crystal & symmetry & method & intraband plasma energy ħω_p [eV] & measured \\
\hline
Fe4Ir & I4/m & r2SCAN+rVV10, from the optical spectrum & 4.77 & - \\
tetragonal zirconium silicon sulfide (ZrSiS) & P4/nmm & r2SCAN, from the optical spectrum & 2.58 & plasma energy = 3.17 eV (in the basal plane, 295 K, polarised reflectivity) \\